DFT results

Within r2SCAN, Mg₁₄CrSb [P6̄m2] is found to have a N(EF) of 0.38 per eV per atom.
Cr₁₀SnGe [Cmmm] (1/1 superlattice) was studied in PBEsol, where its ΔHf equals 0.07 eV atom⁻¹.
Within PBEsol, Pt₂Fe₂NiSi₂ [Cm] is found to have a ΔHf of -0.44 eV atom⁻¹.
Valence-band holes in 1T-platinum(IV) sulfide was studied in HSE06 + SOC, where its thermoelectric power at 900 K and a carrier density of 1e+18 cm⁻³ equals 698 μV/K, its thermoelectric power at 900 K and a carrier density of 1e+19 cm⁻³ equals 526 μV/K, its thermoelectric power at 900 K and a carrier density of 1e+20 cm⁻³ equals 329 μV/K and its thermoelectric power at 900 K and a carrier density of 1e+21 cm⁻³ equals 144 μV/K.
Within r2SCAN, UWB4 [Cmmm] is found to have a size of the spin moment per uranium atom with spin-orbit interaction included of 1.32 Bohr magnetons.
MgPd₆Al₈ [R3̄] was studied in r2SCAN, where its compression modulus equals 132 GPa.
Within r2SCAN+rVV10, amorphous Si₀.₆₆Ca₀.₃₄O₁.₀₉N₀.₃₈ (remark: a learned potential made the glass) is found to have a clamped-ion relative permittivity of 2.97 and an ε(0) of 9.50.
The Ga(Sb)–Si(Sb) center in gallium antimonide was studied in HSE06 (remark: Ga_Sb(0) may not be converged), where its binding energy Eb for (Ga(Sb)-Si(Sb))⁻¹ formed from Ga(Sb)⁰ + Si(Sb)⁻¹ (> 0 is attractive) equals 0.03 eV.
CsNaSn₂Sb₂ [R3m] was studied in r2SCAN+rVV10, where its phonon thermal conductivity κph in the direction where it is highest, from the Boltzmann equation with r2SCAN at room temperature equals 1.21 W/(m K).
Within r2SCAN+D4, TiNbTe₄ [P2/c] (remark: the magnetic order is undecided) is found to have a largest site-resolved magnetic moment of 0.52 Bohr magnetons, a μ_0M_s of 0.05 T, an absolute DOS spin polarization at EF of 11 % and an energy by which FM order is favored over the best competing order of 0.0 meV per magnetic atom.
Within r2SCAN, V4SiSe8 [F-43m] is found to have a compression modulus of 57 GPa.
SrPd12B6 [R-3m] was studied in r2SCAN, where its real permittivity ε′ at 633 nm equals -3.0 and its ε″(633 nm) equals 16.
TmCuAs₂ [P4/nmm] was studied in r2SCAN, where its cell volume per atom equals 18.1 Å3/atom. When TmCuAs2 (P4/nmm) is measured, the volume is 18.15 Å³/atom (295 K, diffraction).
Within HSE06 + SOC, conduction electrons in CdC₂O₄·3H₂O [P1̄] (remark: The electrons are so heavy that they may hop rather than move in bands, which the calculation assumes) is found to have a maximum S²σ/τ at room temperature of 8.0 ×10¹⁰ W/(m K² s), a maximum S²σ/τ at 600 K of 8.9 ×10¹⁰ W/(m K² s) and a maximum S²σ/τ at 900 K of 8.9 ×10¹⁰ W/(m K² s).
Within r2SCAN, TaMnIrZn [I4̄m2] is found to have a plasma energy of 0.61 eV, a √⟨v_F²⟩ of 1.81 ×10⁵ m/s, a bulk resistivity × electron mean free path of 253 ×10⁻¹⁶ Ω m², a ħω_p,min of 0.51 eV, a maximum plasma frequency of 0.65 eV and a product of resistivity and electron mean free path along the most favourable axis of 227 ×10⁻¹⁶ Ω m².
Within r2SCAN with HSE06 band edges, the point defect V(Se) in Mg₅Se₄S [Immm] (4j site at (0.5, 0, 0.3)) (remark: further charges may be stable) is found to have an E_ZPL (hole capture, initial charge +1) of 2.00 eV, a reorganisation energy λ for hole capture by a centre of charge +1 of 0.77 eV, an average phonon energy for hole capture in charge state +1 of 29 meV, a lower-bound estimate of the Huang–Rhys parameter S for hole trapping in charge state +1 of 26.6, a classical activation barrier to radiationless hole capture at a centre of charge +1 of 0.49 eV and a PL peak position for radiative hole capture by the +1 charge state of 1.23 eV.
S vacancy in SrCa5S6 [C2/m] (site 8j at 0.24 0.33 0.75) was studied in DD-RSH-CAM (remark: further charges may be stable), where its (+2/+1) double donor level above the valence band equals 2.23 eV, its (+2/+1) double donor level below the conduction band equals 2.00 eV, its (+1/0) donor level above the valence band equals 3.32 eV and its (+1/0) donor level below the conduction band equals 0.91 eV.
Within r2SCAN, BaSi₆ [Im3̄m] is found to have an unscreened intraband plasma energy of 4.07 eV, a lowest-energy plasmon of 13.83 eV, an αs (opaque sample) of 54 %, a T_lum (film thickness 10 nm) of 47 % and an average interband contribution to Im(ε) in the 800–2500 nm range of 17.
Within r2SCAN, Sc2VFe3 [P63/mmc] is found to have a net magnetization of 0.44 μB per atom.
PbBi₁₅Mg₈Te₃₂ [Cm] was studied in r2SCAN+rVV10, where its ΔHf equals -0.47 eV atom⁻¹.
Within PBEsol, Ag2CuAsTe4 [I-4] is found to have a lowest zone-center optical phonon frequency (negative if imaginary) of 28.52 1/cm.
Within r2SCAN, Rb₄CuCd₃F₁₂ [I4/mmm] is found to have a net magnetization of 0.05 μB per atom.
BiAlS₂ [P3m1] was studied in r2SCAN+rVV10, where its ε2^inter(3 eV) equals 6.4 and its ε2^inter(5 eV) equals 6.0.
Within r2SCAN, NaCaP [F4̄3m] is found to have an electron effective mass m* of 0.66 m_0.
Within r2SCAN, Sc₄Co₃Pt [Pmmm] is found to have a density of states at the Fermi level with spin-orbit coupling of 0.34 per eV per atom and a binding energy per atom relative to free atoms (SOC included) of 4.96 eV atom⁻¹.
Within r2SCAN+rVV10, Ag₅MgCl₁₂ [C2/m] is found to have a net magnetization of 0.06 μB per atom.
Within r2SCAN, EuYF₅ [C2/c] is found to have a number of 5d electrons per europium atom in filled states of 0.6, a Eu 5d-band center vs. VBM (occupied states) of -8.37 eV, a number of 4f electrons per europium atom in filled states of 7.0, a Eu 4f-band center vs. VBM (occupied states) of -0.09 eV, a number of 4d electrons per yttrium atom in filled states of 0.9 and an Y 4d-band center vs. VBM (occupied states) of -8.69 eV.
Li₂CdSnS₄ [I4̄2m] was studied in HISS, where its calculated energy gap equals 3.60 eV. In experiments on Li2CdSnS4 (orthorhombic, Pmn21), the band gap is 3.26 eV.
Within GW (G0W0@PBEsol), Zn₅S₂SeTe₂ [R3m] (+1% uniaxial deformation along [11̄00]) is found to have a calculated energy gap of 1.17 eV.
Within PBEsol, Al3Co2Cu2 [I4/mmm] (at 3 GPa) is found to have a cell volume per atom of 12.0 Å3/atom.
CsCoRhS₃ [P2₁/m] was studied in r2SCAN, where its electron effective mass m* equals 4.50 m_0.
Within r2SCAN, CoRu₄Ir [Amm2] (remark: metallic, and in good metals electrons carry most of the heat) is found to have a K/G of 1.86, a vl of 6.28 km/s, a transverse acoustic velocity of 3.51 km/s, an average speed of sound of 3.91 km/s, a Debye characteristic temperature of 492 K and a κ_min of 1.3 W/(m K).